First-principles data

| crystal | space group | functional | remark | formation energy from the elements [eV atom⁻¹] | lab value |
|---|---|---|---|---|---|
| YAgS2 | P-421m, tetragonal | SCAN+rVV10 | - | -1.6 | - |
| HfTiMnFe | F-43m | r2SCAN | - | -0.1 | - |
| Ca2Ir3PtSn4 | P-4m2, tetragonal | r2SCAN | - | -0.6 | - |
| SrIr2As2 | I4/mmm, tetragonal | r2SCAN | - | -0.7 | - |
| Ba2AgAu3In4 | P-4m2 | r2SCAN | - | -0.6 | - |
| GaV2O6 | P21/c | r2SCAN | - | -2.4 | - |
| FeIr3Al4 | P4/mmm, tetragonal | r2SCAN | - | -0.8 | - |
| K2MoAs2O9 | P21/c | r2SCAN | - | -1.8 | - |
| CdSn2O2IBr | Cm, monoclinic | r2SCAN+rVV10 | - | -1.1 | - |
| PbZnSnS3 | P3m1, trigonal | PET-OMAD-S (machine-learned potential) | - | -0.5 | - |
| U2ReGe10 | P4/mmm, tetragonal | r2SCAN | - | -0.1 | - |
| TiAu2Zn2 | Cmcm, orthorhombic | PBEsol | - | -0.3 | - |
| RbY2AgTe4 | Cmcm, orthorhombic | r2SCAN+rVV10 | - | -1.4 | - |
| Cd4BeSeTe4 | R3m, rhombohedral | PBEsol | - | -0.4 | - |
| BaCaSnBi | Pmmm, orthorhombic | PBEsol | - | -0.7 | - |
| Cs3FCl2 | P-3m1, trigonal | rSCAN | doubtful: it includes the strain energy of another functional's geometry | -2.4 | - |
| Ca2N2Se | P-1, triclinic | r2SCAN | - | -1.3 | - |
| Ca2Pd2Cu | C2/c | r2SCAN | - | -0.6 | - |
| AlGeTe | R-3m, rhombohedral | r2SCAN+rVV10 | - | -0.3 | - |
| Cd4SeTe3 | P4/mmm, tetragonal | LDA | - | -0.3 | - |
| GaS (gallium monosulfide) | R3m, rhombohedral | HSE06+D3(BJ) | doubtful: it includes the strain energy of another functional's geometry | -0.8 | GaS (P63/mmc): formation enthalpy -210 kJ/mol (298 K) |
| Al2VO5 | C2/c, monoclinic | r2SCANh | - | -3.1 | - |
| Ba6Pt2AuBr3 | C2/m | r2SCAN+rVV10 | - | -1.4 | - |
| YRuPd | Imma, orthorhombic | PET-OMat-S (machine-learned potential) | - | -0.5 | - |
| ScMnCoB2 | I-4m2, tetragonal | r2SCAN | - | -0.5 | - |
| TiCoAl2 | P4/mmm, tetragonal | HSE06 | doubtful: it includes the strain energy of another functional's geometry | -0.4 | - |
| Cu4O | C2/m | r2SCAN | - | -0.3 | - |
| La3InAl2 | P-3m1 | r2SCAN | - | -0.5 | - |
| In3Al2SbAs4 | Cm, monoclinic | BLYP+D3 | doubtful: it includes the strain energy of another functional's geometry | -0.5 | - |
| Ti2VAu | P4/mmm, tetragonal | HSE06 | - | -0.2 | - |
| C4H7Cl3O | P21/c, monoclinic | r2SCAN+rVV10 | - | -0.3 | - |
| BaSr3Mg | C2/m, monoclinic | r2SCAN | - | 0.0 | - |